When CaLaCuAu [F-43m, cubic] is calculated with r2SCAN, the shear modulus is 23.4 GPa, the Young's modulus is 62.1 GPa, the Poisson ratio is 0.33, the density is 7.54 g/cm³, the hydrostatic bulk modulus is 60.0 GPa and the universal anisotropy index is 0.01. We ran r2SCAN on sodium bifluoride (NaHF2) [R-3m, rhombohedral] and found that its shear modulus is 10.2 GPa, its Young's modulus is 28.1 GPa, its Poisson ratio is 0.38, its density is 2.21 g/cm³, its hydrostatic bulk modulus is 34.6 GPa and its universal anisotropy index is 3.4. As measured, NaHF2 (R-3m) has a density of 2.14 g/cm³. When Cu2NiO3 [Pmmn] is calculated with r2SCAN+U, the shear modulus is 65 GPa and the Young's modulus is 166 GPa. We ran r2SCAN on nalipoite (NaLi2PO4) and found that its shear modulus is 40.3 GPa, its Young's modulus is 101 GPa, its Poisson ratio is 0.25, its density is 2.62 g/cm³, its hydrostatic bulk modulus is 63.5 GPa and its universal anisotropy index is 1.1. As measured, it has a density of 2.58 g/cm³ (nalipoite, single crystal). We ran r2SCAN on Li2Sr3CaY2Mg10N12 [C2/m, monoclinic] and found that its shear modulus is 84 GPa and its Young's modulus is 201 GPa. When V2OF5 [P1, triclinic] is calculated with r2SCAN+U, the shear modulus is 42.2 GPa, the Young's modulus is 84.1 GPa, the Poisson ratio is 0.00, the density is 3.51 g/cm³, the hydrostatic bulk modulus is 21.8 GPa and the universal anisotropy index is 3.2. When Sc3Rh2Si3 [Cmcm, orthorhombic] is calculated with r2SCAN, the shear modulus is 78.2 GPa, the Young's modulus is 197 GPa, the Poisson ratio is 0.26, the density is 5.29 g/cm³, the hydrostatic bulk modulus is 138 GPa and the universal anisotropy index is 0.10. When cubic Laves phase NbCo2 is calculated with r2SCAN, the shear modulus is 88 GPa and the Young's modulus is 231 GPa. In the lab, it shows a Young's modulus of 290 GPa (nanoindentation). When SrB2C2 [I4/mcm, tetragonal] is calculated with r2SCAN, the shear modulus is 97 GPa and the Young's modulus is 235 GPa. We ran r2SCAN on La2Co5Si4 [Fmmm, orthorhombic] and found that its shear modulus is 68.1 GPa, its Young's modulus is 173 GPa, its Poisson ratio is 0.27, its density is 6.60 g/cm³, its hydrostatic bulk modulus is 124 GPa and its universal anisotropy index is 0.69. We ran r2SCAN on Sc4AuZnGa2 [R-3m, rhombohedral] and found that its shear modulus is 45.6 GPa, its Young's modulus is 117 GPa, its Poisson ratio is 0.29, its density is 6.40 g/cm³, its hydrostatic bulk modulus is 91.6 GPa and its universal anisotropy index is 1.3. We ran r2SCAN on Ba2MoO4 [I4/mmm, tetragonal] and found that its shear modulus is 59 GPa and its Young's modulus is 154 GPa. When ScAsTe [Pnma] is calculated with r2SCAN+D4, the shear modulus is 50 GPa and the Young's modulus is 123 GPa. We ran r2SCAN on NbFe3Al2 [C2/m, monoclinic] and found that its shear modulus is 71.2 GPa, its Young's modulus is 179 GPa, its Poisson ratio is 0.26, its density is 6.59 g/cm³, its hydrostatic bulk modulus is 122 GPa and its universal anisotropy index is 2.4. When Fe4Al3Ge [Pmmm, orthorhombic] is calculated with r2SCAN, the shear modulus is 73 GPa and the Young's modulus is 185 GPa. We ran r2SCAN on PdPt2Sb2 [R-3m] and found that its shear modulus is 33.5 GPa, its Young's modulus is 93.0 GPa, its Poisson ratio is 0.39, its density is 12.3 g/cm³, its hydrostatic bulk modulus is 136 GPa and its universal anisotropy index is 1.6. When HfTi4Ru5 [P4/mmm, tetragonal] is calculated with r2SCAN, the shear modulus is 113 GPa, the Young's modulus is 291 GPa, the Poisson ratio is 0.28, the density is 9.75 g/cm³, the hydrostatic bulk modulus is 224 GPa and the universal anisotropy index is 0.42. When antifluorite dicalcium silicide is calculated with r2SCAN, the shear modulus is 27 GPa and the Young's modulus is 66 GPa. When PrMnRhSi2 [I-4m2] is calculated with r2SCAN, the shear modulus is 81 GPa and the Young's modulus is 199 GPa. We ran r2SCAN on PdCuAuIn [Pmmm] and found that its shear modulus is 35.7 GPa, its Young's modulus is 98.9 GPa, its Poisson ratio is 0.38, its density is 12.5 g/cm³, its hydrostatic bulk modulus is 142 GPa and its universal anisotropy index is 1.2. We ran r2SCAN on CaAu2InAl [P4/nmm, tetragonal] and found that its shear modulus is 19.8 GPa, its Young's modulus is 54.8 GPa, its Poisson ratio is 0.39, its density is 8.78 g/cm³ and its hydrostatic bulk modulus is 79.5 GPa. When Mg5Pt4Ag [P4/mmm] is calculated with r2SCAN, the shear modulus is 52.8 GPa, the Young's modulus is 137 GPa, the Poisson ratio is 0.30, the density is 10.5 g/cm³, the hydrostatic bulk modulus is 113 GPa and the universal anisotropy index is 1.4. When SrCaIr2Si2 [P4mm, tetragonal] is calculated with r2SCAN, the shear modulus is 42.4 GPa, the Young's modulus is 98.5 GPa, the Poisson ratio is 0.16, the density is 7.14 g/cm³, the hydrostatic bulk modulus is 25.0 GPa and the universal anisotropy index is 5.8. When GeNb2O6 [R3, rhombohedral] is calculated with r2SCAN, the shear modulus is 46.3 GPa, the Young's modulus is 112 GPa, the Poisson ratio is 0.21, the density is 4.79 g/cm³, the hydrostatic bulk modulus is 61.6 GPa and the universal anisotropy index is 0.46. When La8NiSn2 [C2/m] is calculated with r2SCAN, the shear modulus is 17.2 GPa, the Young's modulus is 45.5 GPa, the Poisson ratio is 0.32, the density is 6.81 g/cm³, the hydrostatic bulk modulus is 42.2 GPa and the universal anisotropy index is 0.22. When LaMnInS3 [Pnma] is calculated with r2SCAN, the shear modulus is 21.0 GPa, the Young's modulus is 53.9 GPa, the Poisson ratio is 0.28, the density is 4.55 g/cm³, the hydrostatic bulk modulus is 41.1 GPa and the universal anisotropy index is 0.26. We ran r2SCAN+U on BaFeSi4O10 [P4/ncc] and found that its shear modulus is 29 GPa and its Young's modulus is 77 GPa. We ran r2SCAN+rVV10 on NbSeI [R3m, rhombohedral] and found that its shear modulus is 28.1 GPa, its Young's modulus is 70.1 GPa, its Poisson ratio is 0.25, its density is 6.24 g/cm³, its hydrostatic bulk modulus is 45.9 GPa and its universal anisotropy index is 0.18. We ran r2SCAN on CsCl-type LuCd [Pm-3m] and found that its shear modulus is 34 GPa and its Young's modulus is 87 GPa. When NiTeO4 [P2/c] is calculated with r2SCAN+U, the shear modulus is 85 GPa and the Young's modulus is 218 GPa. We ran r2SCAN on Ni2B [I4/mcm] and found that its shear modulus is 114 GPa and its Young's modulus is 300 GPa. When pyrite-type MgSe2 [Pa-3, cubic] is calculated with r2SCAN+rVV10, the shear modulus is 35 GPa and the Young's modulus is 87 GPa.